Calculated properties

| Compound | Space group | System | Functional | Remark | Result | expt. |
|---|---|---|---|---|---|---|
| Li2ThBr2I4 | #12 | - | r²SCAN+D3(BJ)-ATM+SOC | - | computed energy band gap 3.29 eV | - |
| MgAu3Zn2 intermetallic | #65 | - | r²SCAN | - | cell volume per atom 16.2 Å³/atom | - |
| CoNi4 | R-3m | (10-11) surface, 6.3 Å film | r²SCAN | - | surface formation energy 2.55 J/m2 | - |
| YFe5 intermetallic | #216 | - | r²SCAN | - | L* value 82; a* (CIELAB colour) 2; b* coordinate in CIELAB colour space 2; C* (CIELAB color) 3 | - |
| Cs2Au2Se3 | C2/c | - | r²SCAN and r²SCAN+rVV10 | - | low-frequency dielectric constant 7.8 | - |
| CdGa2SnAs4 | I-42m | electrons | HSE06 + SOC | - | largest ratio of power factor to scattering time at 300 K 0.79 ×10¹⁰ W/(m K² s); largest ratio of power factor to scattering time at 600 K 2.4 ×10¹⁰ W/(m K² s); largest ratio of power factor to scattering time at 900 K 7.1 ×10¹⁰ W/(m K² s) | - |
| barium scandium niobium oxide (Ba4ScNb3O12) | #229 | - | r²SCAN | - | reflectance at 450 nm 11 %; reflectance at 550 nm 7 %; reflectance at 633 nm 3 %; reflectance at 650 nm 2 % | - |
| thallium indium sulfide (TlIn5S6) | #11 | - | r²SCAN+rVV10 | - | lattice thermal conductivity along the a axis at 300 K from the Boltzmann transport equation with r2SCAN 0.53 W/(m K); phonon thermal conductivity along b at 300 K from r²SCAN Boltzmann transport calculations 0.96 W/(m K); c-axis lattice thermal conductivity at 300 K from the Boltzmann transport equation with r2SCAN 0.39 W/(m K); thermal-conductivity-weighted median phonon mean free path at 300 K from r2SCAN BTE calculations 4.2 nm; isotopically pure average lattice thermal conductivity at 300 K (r2SCAN, BTE) 0.62 W/(m K); four-phonon scattering rate of heat-carrying phonons normalized to their total rate at 300 K (Boltzmann equation, r2SCAN functional) 22.0 % | - |
| hexagonal K3Bi | #194 | under 1 GPa pressure | PET-OMAD-S+D3(BJ) (machine-learned potential) | - | cell volume per atom 37.7 Å³/atom | K3Bi (P63/mmc) at ambient pressure: volume 45.17 Å³/atom (diffraction) |
| TiTa5Ru6 intermetallic | #71 | - | r²SCAN | - | ε″ (interband, 0.5 eV) 52; ε″ (interband, 0.75 eV) 39; ε″ (interband, 1 eV) 37; ε″ (interband, 1.25 eV) 35; ε″ (interband, 1.5 eV) 31; ε″ (interband, 2 eV) 27 | - |
| Nd3S2Br5 | #62 | - | r²SCAN+rVV10 | without LO-TO splitting | highest-frequency Γ mode without LO–TO splitting 312 cm-1 | - |
| cobalt titanium silicide (Co2TiSi) | #225 | - | r²SCAN | - | NN Co–Si separation 2.47 angstrom; NN Co–Ti separation 2.47 angstrom | - |
| Pnma LaCrO3(100) on R-3m SrCN2(01-12) | - | - | r²SCAN+rVV10 | - | ideal work of separation (W_sep) 1.26 J/m2; shortest film–substrate distance 2.38 angstrom; potential step due to the interface dipole 0.967 eV | - |
| yttrium vanadium boride (YVB4) | #55 | (0 1 0) facet, 2 B termination above Y | r²SCAN | - | isotropic surface stress f (tensile positive) -0.3 N/m | - |
| ordered K2.5Na0.5P | #194 | - | r²SCAN+rVV10 | - | heat of formation -0.33 eV/atom | - |
| BaCaHfSnO6 | #216 | - | r²SCAN | - | bandgap pressure coefficient α_P 61.2 meV/GPa; computed ∂E_g/∂(ln V) -10.5 eV; computed direct band gap deformation potential ∂E_g,dir/∂ln V -10.5 eV; bulk modulus B 171 GPa | - |
| Si2ON2 | #36 | Ru incorporated on the Si sublattice, at the chemical potential limit most favorable to the defect | r²SCAN with HSE06 band edges | - | formation energy at the VBM for charge state -4 25.80 eV | - |
| RhPtSb | Pnma | - | r²SCAN+rVV10 | - | computed energy band gap 0.00 eV | - |
| V3SiN | #63 | - | r²SCAN | - | ε″ (interband, 0.5 eV) 96; ε″ (interband, 0.75 eV) 63; ε″ (interband, 1 eV) 40; ε″ (interband, 1.25 eV) 34; ε″ (interband, 1.5 eV) 34; ε″ (interband, 2 eV) 26 | - |
| MnCu4In intermetallic | #216 | AFM ↑↑↓↓ | OFR2 | doubtful | energy relative to the ferromagnetically initialized state 65.85 meV per Mn atom | - |
| Ba3Zr2VO9 | C2/m | - | r²SCAN+U | - | separation of the two highest valence bands in the VBM spin channel 1.04 eV | - |
| Cu8HgBe15Ga8Te32 | #81 | - | HSEsol | - | cell volume per atom 24.6 Å³/atom | - |
| AgHgCdInS4 | #82 | - | r²SCAN+rVV10 | - | net magnetic moment μ 0.00 μ_B/atom | - |
| Zr5CN4 | #166 | - | r²SCAN | - | superconducting gap parameter Δ 1.5 meV; relative spread of SC gap values 41 %; superconducting London penetration depth 36 nm; SC coherence length (ξ) 74 nm; electronic specific heat coefficient γ including electron-phonon enhancement 12 mJ/(K² mol of formula units); Fermi-level density of states g(E_F) summed over spin 0.30 per eV per atom | - |
| potassium cobalt scandium fluoride (KCo2ScF8) | #12 | - | HSE | - | computed energy band gap 5.32 eV | - |
| C6H9ClN2O6S | #4 | - | r²SCAN+rVV10 | - | B/G 2.07; longitudinal elastic wave velocity (v_l) 4.38 km s⁻¹; v_t 2.38 km s⁻¹; Debye-averaged speed of sound 2.65 km s⁻¹; Debye temperature (Θ_D) 371 K; minimum lattice thermal conductivity κ_min 1.1 W/(m K) | - |
| ordered Sc0.6Al0.4N | #119 | - | GGA-PBEsol | - | heat of formation -1.57 eV/atom | - |
| Ba6MgIn3 intermetallic | #11 | - | r²SCAN | - | plasma energy ħω_p 1.60 eV; root-mean-square Fermi velocity 2.36 ×10⁵ m/s; figure of merit ρ_0λ 48.4 ×10⁻¹⁶ Ω m²; plasma frequency along the direction where it is lowest 1.17 eV; max. plasma freq. 1.86 eV; product of resistivity and electron mean free path along the most favourable axis 38.7 ×10⁻¹⁶ Ω m² | - |
| zincblende MgSe | - | - | PBEsol+D3 | - | conduction-band effective mass 0.19 m_0 | - |
| mercury platinum chloride (HgPtCl6) | #12 | two-dimensional structure, 3 layers thick | HSE06+D3 | - | cleaving energy 0.18 J/m2 | - |
| tantalum vanadium selenide (Ta2VSe6) | #12 | - | r²SCAN+rVV10 | - | average Bader volume of Ta 13.2 Å³; average Bader volume of V 10.6 Å³; average Bader volume of Se 28.2 Å³ | - |
| Zr3Ta3In2 intermetallic | #107 | - | GGA-PBEsol | - | min. optical phonon freq. at Γ (imag. as negative) 78.06 cm-1 | - |